Calculated properties

PET-MAD, harmonic, on a structure that the potential relaxed and DFT didn't run on Sn3AlBa (space group I4mm) finished: ω_upper/ω_lower of the lowest phonon gap (MLIP, 1 if none) = 1.4, ZPE (MLIP) = 19.0 meV per atom, harmonic lattice entropy at 298 K from ML force field phonons = 240.0 J/(mol K)
PBEsol+DMFT run on Al3NiNb2 (space group R-3m) finished: Sommerfeld parameter γ = 9.324 mJ/(mol K²)
r²SCAN run on PtNi3LaB (space group P6/mmm) finished: energy above the convex hull = 37 meV per atom, atomisation energy per atom = 5.52 eV per atom, N(EF) = 0.39 per eV per atom, γ_bare = 5.52 mJ/(mol K²), density = 10.43 g/cc, formation energy with SOC = -0.556 eV per atom
PBEsol+DMFT run on NbHfCN (space group R3m) finished: Sommerfeld parameter γ = 3.484 mJ/(mol K²)
r2SCAN+rVV10 run on C18H20MnN4O8 (space group P-1) finished: CV at 50 K = 117 J/(mol K), CV at 100 K = 230 J/(mol K), CV at 200 K = 377 J/(mol K), CV at 298 K = 505 J/(mol K), CV at 600 K = 801 J/(mol K), CV at 1000 K = 1000 J/(mol K)
r²SCAN run on LiF (lithium fluoride) finished: CV at 50 K = 1.8 J/(mol K), CV at 100 K = 12.4 J/(mol K), CV at 200 K = 31.6 J/(mol K), CV at 298 K = 39.8 J/(mol K), CV at 600 K = 47.0 J/(mol K), CV at 1000 K = 48.8 J/(mol K) [measured: heat capacity 42 J/(mol K) (300 K)]
PBEsol+DMFT run on Pt3Mn6W2Mo (space group C2/m) finished: Sommerfeld parameter γ = 86.29 mJ/(mol K²)
r²SCAN run on Mg3TeO6 (magnesium orthotellurate) (space group R3) finished: vibrational entropy S_vib at T = 50 K = 4 J/(mol K), vibrational entropy S_vib at T = 100 K = 23 J/(mol K), vibrational entropy S_vib at T = 200 K = 85 J/(mol K), vibrational entropy S_vib at T = 298 K = 147 J/(mol K), vibrational entropy S_vib at T = 600 K = 292 J/(mol K), vibrational entropy S_vib at T = 1000 K = 412 J/(mol K)
PBEsol+DMFT run on NiRhPd3 (space group Cm) finished: Sommerfeld parameter γ = 39.375 mJ/(mol K²)
PBEsol+DMFT run on SnInNi3Se2 (space group R-3m) finished: Sommerfeld parameter γ = 8.386 mJ/(mol K²)
r²SCAN run on Cm4SiS3 (space group I4/mmm) finished: energy above the convex hull = 0.0 meV per atom, atomisation energy per atom = 5.41 eV per atom, N(EF) = 0.38 per eV per atom, γ_bare = 1.06 ×10⁻⁴ k_B/K per atom, density = 9.85 g/cc, total magnetization = 0.00 μB per formula unit
PBEsol+DMFT run on L12 TaCo3 (space group Pm-3m) finished: Sommerfeld parameter γ = 11.100 mJ/(mol K²)
r²SCAN run on ordered V3In0.5Ga0.5 (space group Pm-3) finished: energy above the convex hull = 65 meV per atom, atomisation energy per atom = 4.26 eV per atom, N(EF) = 0.66 per eV per atom, γ_bare = 6.20 mJ/(mol K²), density = 6.79 g/cc
r2SCAN+rVV10 run on InSbSe (space group Cm) finished: vibrational entropy S_vib at T = 50 K = 26.4 J/(mol K), vibrational entropy S_vib at T = 100 K = 57.9 J/(mol K), vibrational entropy S_vib at T = 200 K = 102.0 J/(mol K), vibrational entropy S_vib at T = 298 K = 130.2 J/(mol K), vibrational entropy S_vib at T = 600 K = 181.5 J/(mol K), vibrational entropy S_vib at T = 1000 K = 219.6 J/(mol K)
r²SCAN run on Hf2Rh2Al (space group Immm) finished: energy above the convex hull = 79 meV per atom, atomisation energy per atom = 6.29 eV per atom, N(EF) = 0.69 per eV per atom, γ_bare = 8.15 mJ/(mol K²), density = 11.23 g/cc, formation energy with SOC = -0.849 eV per atom
r²SCAN run on In8Pd4Ca (space group I4/mmm) finished: energy above the convex hull = 71 meV per atom, atomisation energy per atom = 3.39 eV per atom, N(EF) = 0.36 per eV per atom, γ_bare = 11.0 mJ/(mol K²), density = 8.64 g/cc
r²SCAN run on Sn3PdBa3 (space group C2/m) finished: energy above the convex hull = 70 meV per atom, atomisation energy per atom = 3.63 eV per atom, N(EF) = 0.26 per eV per atom, γ_bare = 4.27 mJ/(mol K²), density = 5.92 g/cc, formation energy with SOC = -0.770 eV per atom
r2SCAN+rVV10 run on amorphous 79SiO2-21CaO (mol%) (remark: a learned potential made the glass) finished: phonon entropy at 300 K = 1.85 k_B per atom, vibrational zero-point energy = 97.1 meV per atom
r²SCAN run on Cr2P3 (space group C2/m) finished: energy above the convex hull = 115 meV per atom, atomisation energy per atom = 3.80 eV per atom, N(EF) = 0.18 per eV per atom, γ_bare = 2.10 mJ/(mol K²), density = 4.49 g/cc
PBEsol+DMFT run on HfTi3 (space group Cmcm) finished: Sommerfeld parameter γ = 10.428 mJ/(mol K²)
r2SCAN, harmonic run on Ga2Mn (space group P4/mmm) finished: upper edge divided by lower edge of the lowest-frequency gap in the r2SCAN phonon spectrum (set to 1 without a gap) = 1, r2SCAN zero-point vibrational energy = 28.7 meV per atom, vib. entropy (298 K, r2SCAN) = 103.8 J/(mol K), r2SCAN harmonic volumetric specific heat at 298 K = 2.456 MJ/(m³·K)
r2SCAN+U run on V2SrO5 (space group Pmmn) finished: vibrational entropy S_vib at T = 50 K = 8.8 J/(mol K), vibrational entropy S_vib at T = 100 K = 36.0 J/(mol K), vibrational entropy S_vib at T = 200 K = 96.8 J/(mol K), vibrational entropy S_vib at T = 298 K = 150.4 J/(mol K), vibrational entropy S_vib at T = 600 K = 267.2 J/(mol K), vibrational entropy S_vib at T = 1000 K = 364.0 J/(mol K)
PBEsol+DMFT run on Ga2InCo4Ru (space group I4/mmm) finished: Sommerfeld parameter γ = 27.504 mJ/(mol K²)
r²SCAN run on Cr3Si-type AlMo3 finished: heat capacity Cp at 300 K = 91.6 J/(mol K), specific heat c at T = 300 K = 0.291 J/g·K, molar electronic heat capacity Ce = 1.2 J/(mol K)